Compound; Space group; Case; Functional; Remark; Result; expt.
hexagonal NiTe; -; -; r2SCAN; -; cell volume per atom 18.5 A^3/atom; volume 18.15 Å³/atom (diffraction)
triclinic PdV2S4; No. 2; -; r2SCAN + SOC; -; "Pd orbital moment for magnetization along [1 −0.55 −0.23] 0.002 Bohr magnetons; V orbital moment for magnetization along [1 −0.55 −0.23] -0.026 Bohr magnetons"; -
LaPd3S4; Pm-3n; (110) surface, ending in half a plane of PdS2 over Pd; r2SCAN; -; "perpendicular relaxation of the outermost palladium atoms away from the slab's central plane -0.39 angstrom; perpendicular relaxation of the outermost sulfur atoms away from the slab's central plane -0.13 angstrom"; -
B11 ZrAg; -; -; PET-OMat (a learned potential that was trained on PBE), at its own relaxed structure and not DFT's; -; E_form -0.14 eV atom⁻¹; -
α-SrSiO3; No. 15; O_i; HSE06; further charges may be stable; "(+1/0) CTL above the VBM 0.74 eV; (+1/0) CTL below the CBM 5.68 eV; (0/-2) CTL above the VBM 3.17 eV; (0/-2) CTL below the CBM 3.25 eV"; -
Mg4Ir2InSn; P-6m2; -; r2SCAN; -; Fermi-level DOS including spin-orbit effects 0.57 per eV per atom; -
cubic TiRuNiAl; No. 216; -; HISS; doubtful: the average over energy may be far from the value at the Fermi level itself, and can even change the other way; electronic DOS in a window of about ±0.2 eV centered on the Fermi energy 0.558 states/eV per atom; -
rhombohedral ZnInGaO4; No. 160; Y_Zn, growth conditions giving the lowest defect formation energy; r2SCAN with HSE06 band edges; further charges may be stable; "defect formation energy ΔHD,q (q = +1, EF = EV) -2.02 eV; defect formation energy ΔHD,q (q = 0, EF = EV) 0.96 eV"; -
cubic Mn3Sn; No. 221; -; r2SCAN; -; cell volume per atom 17.0 A^3/atom; Mn3Sn (P63/mmc): volume 15.77 Å³/atom (diffraction)
monoclinic SrMgAu11; No. 12; -; r2SCAN; -; "absolute value of the nuclear quadrupole coupling constant of magnesium 7.05 MHz; highest nuclear quadrupole resonance frequency of magnesium 1.91 MHz"; -
tetragonal Zr3Au(110) surface; No. 123; film thickness 9.0 Å; r2SCAN; -; "mean NN distance 2.942 angstrom; vertical distance between the film's topmost and bottommost nuclei 6.773 angstrom; shortest interatomic distance 2.897 angstrom"; -
orthorhombic LaEu3V4O16; No. 21; -; r2SCAN; -; "spin splitting between the valence band edges 0.25 eV; conduction band edge splitting ΔEc between spin channels 2.71 eV"; -
tetragonal RuPt4Pd3(100) surface; No. 139; film thickness 5.8 Å; HSE06; -; electronic DOS in a window of about ±0.2 eV centered on the Fermi energy 0.985 states/eV per atom; -
Cr2Rh3Ir3; Pm; -; r2SCAN; -; "Fermi-level DOS including spin-orbit effects 0.91 per eV per atom; binding energy per atom relative to free atoms (SOC included) 5.41 eV atom⁻¹"; -
SmPO4; P6422; -; r2SCAN+rVV10; -; "G-modulus 60 GPa; Young's modulus 152 GPa"; SmPO4 (P21/c): shear modulus 62 GPa (polycrystal), Young's modulus 160 GPa (polycrystal)
monoclinic Cu2NiF6; No. 15; -; HSE06; -; calculated min. direct gap 4.38 eV; -
Cs2BaSrF6; Fm-3m; -; HSE06+BSE; -; "EB of the lowest-lying direct exciton 1.128 eV; lowest dipole-allowed exciton energy 6.630 eV; n_BSE(589 nm) 1.535"; -
SrEu(CN2)Br2; Cm; 151Eu Mössbauer spectrum; r2SCAN; -; "Eu Mössbauer shift δ (w.r.t. EuF3) -13.6 mm/s; electric quadrupole interaction parameter eQV_zz for europium 7.47 mm/s; Vzz at the Eu nucleus 5.94 ×10²¹ V/m²; EFG asymmetry parameter η at the Eu site 0.62"; -
YAlSn; P-6m2; -; vdW-DF3-opt1; -; wavenumber of the lowest-lying optical phonon at the Brillouin zone centre (negative if imaginary) -55.10 1/cm; -
monoclinic BaAgF5; No. 15; -; r2SCAN; -; magnetic moment per atom 0.00 μB per atom; -
monoclinic PtSe2Br2; No. 12; -; HSE06; -; calculated VBM–CBM gap 1.36 eV; -
wurtzite AlN; No. 186; (Si_Al–Zr_Al) defect complex; r2SCAN; "the host may rearrange around Si_Al–Zr_Al(-1); the host may rearrange around Si_Al–Zr_Al(-2)"; (-1/-2) CTL above the VBM 4.79 eV; -
cubic ordered In0.75Ga0.25N; No. 221; -; PBEsol; -; cell volume per atom 11.9 A^3/atom; -
rhombohedral ordered Bi2Te1.5S1.5; No. 160; temperature: 600, bands: hse06, doping: 20; Boltzmann transport with scattering in proportion to the density of states (r2SCAN's bands fitted to HSE06's, with spin-orbit coupling); -; "n-type Seebeck coefficient S (n = 10²⁰ cm⁻³, T = 600 K, scattering rate ∝ DOS) -58 μV K⁻¹; p-type Seebeck coefficient S (10²⁰ cm⁻³, 600 K, DOS-proportional scattering) 19 μV K⁻¹"; -